{"compound": "NaLiMgSe2", "space_group": "I-4m2", "method": "QSGW", "theoretical band gap [eV]": 3.9}
{"compound": "Ba3SrMg4F16", "space_group": "Cm", "method": "hybrid DFT (HSE06)", "theoretical band gap [eV]": 9.1}
{"compound": "Sc₄Fe", "space_group": "I4/m", "method": "DFT (LDA)", "theoretical band gap [eV]": 0.0}
{"compound": "BaNi₃Si₂", "space_group": "P6₃/mmc", "method": "hybrid DFT (HSE06)", "theoretical band gap [eV]": 0.0}
{"compound": "Ga5As3Se3", "space_group": "Pmm2", "method": "hybrid DFT (HSE06)", "theoretical band gap [eV]": 1.5, "experimental value": "Ga2.5As1.5Se1.5 (alloy, sphalerite, F-43m): band gap 1.6 eV (conductivity and Hall vs temperature)"}
{"compound": "Zn₇Ge(SH)₁₂F₄", "space_group": "C2", "method": "hybrid DFT (HSE06)", "theoretical band gap [eV]": 4.6}
{"compound": "strontium aluminate", "space_group": "Pnma", "method": "DFT-PBEsol", "theoretical band gap [eV]": 4.5, "experimental value": "SrAl2O4 (P21): optical gap 6.5 eV (onset of fundamental absorption in VUV spectra)"}
{"compound": "magnesium tin nitride", "space_group": "I-42d", "method": "GW (G₀W₀@r2SCAN)", "theoretical band gap [eV]": 2.4, "experimental value": "MgSnN2 (alloy, Fm-3m): band gap 2.3 eV"}
{"compound": "Ta₃Mo₂Rh", "space_group": "P4/mmm", "method": "DFT (LDA)", "theoretical band gap [eV]": 0.0}
{"compound": "Ni₄Zn₅Ga", "space_group": "C2/m", "method": "DFT (r2SCAN)", "theoretical band gap [eV]": 0.0}
{"compound": "CoNi₂Ga", "space_group": "P4/mmm", "system": "-3% uniaxial strain along [001], other dimensions held", "method": "hybrid DFT (HSE06)", "theoretical band gap [eV]": 0.0}
{"compound": "Y₂TaPdS₆", "space_group": "Pnma", "method": "r2SCAN+rVV10", "theoretical band gap [eV]": 0.2}
{"compound": "CaOBr2", "space_group": "Cm", "method": "hybrid DFT (HSE06)", "theoretical band gap [eV]": 3.5}
{"compound": "dinickel nitride", "space_group": "Pnnm", "method": "hybrid DFT (HSE06)", "theoretical band gap [eV]": 0.0}
{"compound": "AgInAt₄", "space_group": "I-4", "method": "AM05", "theoretical band gap [eV]": 1.3}
{"compound": "titanium sesquioxide", "space_group": "Pbcn", "method": "PBEsol+DMFT", "theoretical band gap [eV]": 0.0, "experimental value": "Ti2O3 (corundum, R-3c): band gap 0.1 eV (approximate, low-temperature insulating phase)"}